DFT results

crystal & space group & case & method & remark & result & observed \\
\hline
PtHf$_{2}$N$_{2}$I$_{4}$ & C2/m, #12 & - & r²SCAN+D4 & - & volumetric mass density 7.36 g/cm^3; energy relative to competing phases 23 meV/atom & - \\
orthorhombic GeSe & - & 2D form, 2-layer & LDA & doubtful & energy of cleavage 0.43 J m⁻² & - \\
Ba$_{2}$SrWO$_{6}$ & C2/m, #12 & - & r²SCAN+rVV10 & - & volumetric mass density 6.81 g/cm^3; energy relative to competing phases -33 meV/atom; cohesive energy of the solid 6.25 eV/atom & - \\
KLu$_{2}$Zn$_{3}$Ge$_{3}$ & P$\bar{6}$m2, #187 & - & r²SCAN, from the Fermi surface & - & mean plasma frequency 3.09 eV & - \\
PrFe$_{2}$P$_{2}$ & I4/mmm, #139 & spin-restricted & r2SCAN & - & ΔH$_{f}$ -0.84 eV/atom & - \\
ordered Ba$_{2.5}$Sr$_{0.5}$InO & I4/mmm, #139 & - & r²SCAN+rVV10 & - & volumetric mass density 5.41 g/cm^3; cohesive energy of the solid 3.85 eV/atom & - \\
ordered Sr$_{0.75}$Ca$_{0.25}$ & Pm$\bar{3}$m, #221 & - & PBEsol & - & G$_{Hill}$ 6.68 GPa; VRH Young's modulus 17.21 GPa; frequency of the highest optical mode at Γ in the computed cell 126.2 cm^-1; ΔH$_{mix}$ from the Fm$\bar{3}$m end members Ca and Sr 11.70 meV/atom; Poisson's ratio (Voigt–Reuss–Hill average) 0.287 & - \\
In2AlGaO6 & Cm & - & PBEsol & - & volumetric mass density 6.026 g/cm^3; mean NN distance 1.935 angstrom; a 12.14 angstrom; cell parameter along the b axis 3.125 angstrom; cell parameter along the c axis 6.392 angstrom; conventional unit-cell parameter β 106.3 deg & - \\
NH4B9N9(BF3)(B2F7) & P1 & - & r2SCAN & - & volumetric mass density 1.92 g/cm^3; cohesive energy of the solid 5.76 eV/atom & - \\
chalcopyrite CuGaS$_{2}$ & - & - & HSE06 & - & volume per atom 18.9 Å³ per atom & volume 18.75 Å³/atom (diffraction) \\
LiTaN$_{2}$ & R$\bar{3}$m, #166 & - & r2SCAN & - & ΔH$_{f}$ -1.23 eV/atom & - \\
CdBi$_{2}$Se & R$\bar{3}$m, #166 & - & r²SCAN+rVV10 & - & volumetric mass density 7.79 g/cm^3; energy relative to competing phases 73 meV/atom; cohesive energy of the solid 2.57 eV/atom; DOS(E$_{F}$) 0.04 per eV per atom & - \\
HfSnSi$_{2}$O$_{8}$ & I$\bar{4}$m2, #119 & In dopant on a Si site (In$_\text{Si}$) (site 1 of 2), doped with 25% indium & PBE & - & total spin moment per cell 0.999 Bohr magnetons; largest on-site spin moment 0.092 Bohr magnetons & - \\
ZrTaSe$_{3}$ & P6$_{3}$22, #182 & - & PBE & - & ΔH$_{f}$ -1.07 eV/atom & - \\
LiBaBO$_{3}$ & P6$_{3}$/mmc, #194 & - & a learned potential, harmonic, on a structure that the potential relaxed and DFT didn't & - & lowest zone-center optical phonon frequency (MLIP, imaginary shown as negative) -75 cm^-1; highest Γ-point phonon frequency without LO-TO splitting (machine-learning potential) 1290 cm^-1; lowest cell-doubling zone-boundary phonon frequency (MLIP, imaginary modes shown as negative) -118 cm^-1; largest imaginary phonon frequency from a machine-learning potential (given as negative, 0 if none) -118 cm^-1; highest phonon frequency from a machine-learned interatomic potential 1380 cm^-1 & - \\
Zr$_{2}$HfCN$_{2}$ & I4/mmm, #139 & in the unit cell of Ti$_{2}$HfCN$_{2}$ & PBEsol & - & near-Fermi-level density of states (DOS, window half-width ≈ 0.2 eV) 0.233 states/eV per atom; Drude ħω_p (rms average over x, y and z) 7.496 eV; Drude plasma frequency for light polarized in the basal plane 7.699 eV; Drude plasma energy ħω_p along the c axis 7.073 eV; direction-averaged resistivity scaling figure of merit (ρ$_{0λ}$) 8.722 10⁻¹⁶ Ω m²; basal-plane resistivity scaling figure of merit (ρ$_{0λ}$) 8.426 10⁻¹⁶ Ω m² & - \\